First-principles data

orthorhombic Fe2OCl2 in No. 70 | r2SCAN+U | theoretical least direct gap: 3.00 eV
cubic potassium hexafluoroprotactinate(V) in No. 225 | DFT (PBEsol) | formation energy: -3.61 eV per atom
cubic RaHfF6 in No. 225 | DD-r2SCANH with spin-orbit coupling | theoretical band gap: 12.67 eV
tetragonal Sc3AlN4 in No. 139, -0.5% (001) biaxial strain | DFT (PBEsol) | shear modulus (Hill average): 169.4 GPa | Young's modulus (Hill average): 406.6 GPa | elastic constant C11: 432.8 GPa | elastic constant C12: 116.9 GPa | elastic constant C13: 127.1 GPa
KH in Fm-3m | DFT (PBEsol) | volume: 22.0 Å³ per atom; vs experiment: volume 23.15 Å³/atom (diffraction)
L12 LiAu3 | DFT (LDA) | elastic constant C44: 51.56 GPa | Poisson's ratio (Hill average): 0.376 | longitudinal speed of sound in a polycrystal: 3.519 km/s | transverse speed of sound in a polycrystal: 1.567 km/s | elastic Debye temperature: 210.5 K
cubic MnFe2Pd in No. 225 | DFT (r2SCAN) | density: 8.45 g/cm³ | energy above competing phases: 382 meV/atom | cohesive energy: 4.06 eV/atom | states at Fermi level: 0.84 per eV per atom
cubic boron arsenide in No. 216, +3.6% [111] uniaxial strain, lateral dimensions fixed | DFT (PBEsol) | lowest optical phonon at the zone centre (negative if imaginary): 643.0 cm⁻¹
γ-iron orthosilicate | r2SCAN+U | spin polarisation of a current along its best direction: 0.0 % | largest altermagnetic splitting: 0.00 eV | mean altermagnetic splitting: 0.000 eV | lead of the best altermagnetic order over the best other: -4.5 meV per magnetic atom
hexagonal Ni6Si2B in No. 189 | DFT (PBEsol) | formation energy: -0.55 eV per atom
Ti3Ag7Ga2 in P4/mmm | r2SCAN+rVV10 | formation energy: -0.17 eV per atom
tetragonal tantalum phosphide in No. 109 | BLYP | lowest optical phonon at the zone centre (negative if imaginary): 127.4 cm⁻¹
zinc-blende SiGe, ε_biax = -2.4% in the (001) plane, all other strains zero | GW (G₀W₀@PBE) | theoretical smallest direct gap: 2.946 eV
RbAuBr4 in P21/c | DFT (r2SCAN) | density: 4.80 g/cm³ | energy above competing phases: -30 meV/atom | cohesive energy: 2.47 eV/atom; vs experiment: RbAuBr4 (phase not stated): density 4.92 g/cm³ (pycnometry)
tetragonal LaIrSi3 in No. 107 | DFT (r2SCAN) | resistivity times mean free path, ρλ (along c): 18.19 10⁻¹⁶ Ω m²
cubic BaRhSn in No. 198 | DFT (r2SCAN) | density: 6.63 g/cm³ | cohesive energy: 4.22 eV/atom | states at Fermi level: 0.80 per eV per atom
tetragonal NaMgH2 in No. 123 | DFT (r2SCAN) | formation energy: -0.06 eV per atom
tetragonal TlRaAlF6 in No. 129 | DFT (r2SCAN) | formation energy: -3.56 eV per atom
monoclinic WMoS2Te2 in No. 8 | PET-OMat-S+D3(BJ) (machine-learned potential) | bulk modulus: 49 GPa
In6WO12 in R-3, temperature: 300 | Boltzmann equation in PET-MAD, on a structure that the potential relaxed and DFT didn't | mean lattice thermal conductivity at 300 K by the Boltzmann equation in a learned potential: 2.97 W/(m K) | lattice thermal conductivity in its best direction at 300 K by the Boltzmann equation in a learned potential: 3.90 W/(m K) | lattice thermal conductivity in its worst direction at 300 K by the Boltzmann equation in a learned potential: 2.51 W/(m K) | ratio of the best direction's lattice thermal conductivity to the worst's at 300 K by the Boltzmann equation in a learned potential: 1.55 | mean lattice thermal conductivity with one isotope of each element at 300 K by the Boltzmann equation in a learned potential: 2.97 W/(m K) | mean width of the phonons, as a share of their frequency, at 300 K by the Boltzmann equation in a learned potential: 3.9 %
triclinic KAs3O4Cl2 in No. 1 | an optimally tuned hybrid (PBE-based) | tuned share of exact exchange at short range: 42.7 % | spread of the Wannier function that it's tuned on: 1.48 Å²
monoclinic InGaSe2 in No. 8 | PBE+D3(BJ) | volume: 24.6 Å³ per atom
rhombohedral TiMoC2 in No. 166 | DFT (r2SCAN) | shear modulus: 219 GPa | Young's modulus: 531 GPa
orthorhombic RbKCoO3 in No. 40 | r2SCAN+U | volume: 18.9 Å³ per atom
monoclinic KTlI2 in No. 8 | DFT (r2SCAN) | magnetic moment: 0.00 μB per atom
zinc-blende lithium iodide in No. 216 | DFT (LDA) | birefringence (extraordinary less ordinary index): 0.000
brucite MgH2O2 in No. 164, ultrathin sheet, 5L | PBE+D3 | cleavage energy: 0.90 J/m²
YBiO2Cl2 in P4mm | r2SCAN+rVV10 | theoretical band gap: 3.33 eV
orthorhombic CsRbWO4 in No. 62 | HSEsol | formation energy: -2.21 eV per atom
cobalt triphosphide skutterudite | hybrid DFT (HSE06) | theoretical band gap: 0.00 eV; vs experiment: optical gap 0.45 eV (at an unstated temperature)
orthorhombic ZrBeB in No. 71 | DFT (r2SCAN) | volume: 11.8 Å³ per atom
trigonal ZrTi2C3 in No. 164 | PET-OMAD-S (machine-learned potential) | volume: 10.9 Å³ per atom